{"compound": "Rh2O3(II)-type Al2O3", "measured": "Al2O3 (phase not stated): band gap = 8.8 eV (approximate)", "method": "r2SCAN meta-GGA", "calculated Eg [eV]": 6.60}
{"compound": "ZnTe", "space_group": "F-43m", "system": "(111) biaxial strain, ε = -0.5%", "measured": "unstrained ZnTe (cubic, F-43m): band gap = 2.26 eV (300 K)", "method": "HSE06@PBE", "calculated Eg [eV]": 2.22}
{"compound": "cubic BaF2", "measured": "band gap = 11.0 eV (cubic fluorite)", "method": "HSE06@PBE", "calculated Eg [eV]": 8.95}
{"compound": "TiGeO4", "space_group": "I-4", "method": "DD-RSH-CAM with spin-orbit coupling", "calculated Eg [eV]": 9.35}
{"compound": "EuNa4Si2Te6", "space_group": "C2/m", "method": "DFT (PBE)", "calculated Eg [eV]": 0.16}
{"compound": "IrTeBr", "space_group": "P3m1", "method": "HSE06 hybrid DFT", "calculated Eg [eV]": 2.04}
{"compound": "CrCsSbO6", "space_group": "Pmma", "method": "r2SCAN meta-GGA", "calculated Eg [eV]": 2.28}
{"compound": "YGaGeO5", "space_group": "Pbam", "method": "r2SCAN meta-GGA", "calculated Eg [eV]": 4.20}
{"compound": "MgO2", "space_group": "Pa-3", "measured": "MgO2 (Pa-3): optical gap = 4.41 eV (nanostructure, UV-Vis absorption)", "method": "HSE06 hybrid DFT", "calculated Eg [eV]": 6.38}
{"compound": "RhCuAg2", "space_group": "Cmmm", "method": "revTPSS", "calculated Eg [eV]": 0.00}
{"compound": "TiNaRbO3", "space_group": "C2/c", "method": "DD-r²SCANH with spin-orbit coupling", "calculated Eg [eV]": 7.00}
{"compound": "CaBaHf2O6", "space_group": "Amm2", "method": "DFT (PBEsol)", "calculated Eg [eV]": 3.73}
{"compound": "tetragonal TiPbO3", "system": "(001) biaxial strain, ε = +2.4%", "method": "PW91+SOC", "remark": "doubtful: it relaxed to a cell whose proportions differ from the given one's by over 8%", "calculated Eg [eV]": 1.82}
{"compound": "Cu3PO4", "space_group": "C2/c", "method": "HSE06 hybrid DFT", "calculated Eg [eV]": 2.33}
{"compound": "AlLuCs2O4", "space_group": "P21", "method": "DD-r²SCANH with spin-orbit coupling", "calculated Eg [eV]": 6.81}
{"compound": "MgKAs", "space_group": "P4/nmm", "method": "HSE06@PBE", "calculated Eg [eV]": 1.97}
{"compound": "PaBiRa2O6", "space_group": "R-3", "method": "HSE06 hybrid DFT", "calculated Eg [eV]": 4.04}
{"compound": "B1 CaS", "system": "(001) biaxial strain, ε = -0.75%", "measured": "unstrained CaS (Fm-3m): band gap = 4.43 eV", "method": "GW (G0W0@PBE)", "calculated Eg [eV]": 3.99}
{"compound": "MgSO3", "space_group": "R-3", "method": "HSE06+D3", "calculated Eg [eV]": 6.16}
{"compound": "Sn2GeSe6", "space_group": "C2/m", "system": "sheet, 2 layers", "method": "HSE06 hybrid DFT", "calculated Eg [eV]": 0.87}
{"compound": "AuAgYb2Sb2", "space_group": "P3m1", "system": "without spin polarization", "method": "r2SCAN meta-GGA", "calculated Eg [eV]": 0.00}
{"compound": "PtKCsP2", "space_group": "Cmcm", "method": "HSE06 hybrid DFT", "calculated Eg [eV]": 1.49}
{"compound": "PbLi2F6", "space_group": "P-31m", "method": "HSE06 hybrid DFT", "calculated Eg [eV]": 5.28}
{"compound": "In3La", "space_group": "Pm-3m", "measured": "band gap = 0 eV (a metal, no gap)", "method": "DFT-LDA", "calculated Eg [eV]": 0.00}
{"compound": "Ba2MgAs2O6", "space_group": "R-3m", "method": "HSE06 hybrid DFT", "calculated Eg [eV]": 4.50}
{"compound": "MnO2", "space_group": "R-3m", "measured": "MnO2 (P42/mnm): band gap = 0.26 eV (powder)", "method": "HSE06 hybrid DFT", "calculated Eg [eV]": 3.68}
{"compound": "BiOF", "space_group": "P213", "measured": "BiOF (P4/nmm): band gap = 3.93 eV (powder, diffuse reflectance)", "method": "HSE06 hybrid DFT", "calculated Eg [eV]": 4.42}
{"compound": "zinc-blende AlP", "space_group": "F-43m", "system": "+2.4% [001] uniaxial strain, lateral dimensions fixed", "measured": "unstrained AlP (F-43m): band gap = 2.45 eV (300 K, indirect)", "method": "HSE06@PBE", "calculated Eg [eV]": 2.26}
{"compound": "PbGe2O6", "space_group": "P312", "method": "HSE06 hybrid DFT", "calculated Eg [eV]": 1.26}
{"compound": "Rb3As7", "space_group": "Cm", "method": "HSE06 hybrid DFT", "calculated Eg [eV]": 2.05}
{"compound": "Lu2GeTe4", "space_group": "Fd-3m", "method": "r²SCAN+rVV10", "calculated Eg [eV]": 0.93}
{"compound": "cubic BP", "system": "shear strain of +3.38% between the [110] and [001] directions", "measured": "unstrained BP (F-43m): band gap = 2.2 eV (powder, optical spectroscopy)", "method": "GW (G0W0@PBE)", "calculated Eg [eV]": 1.69}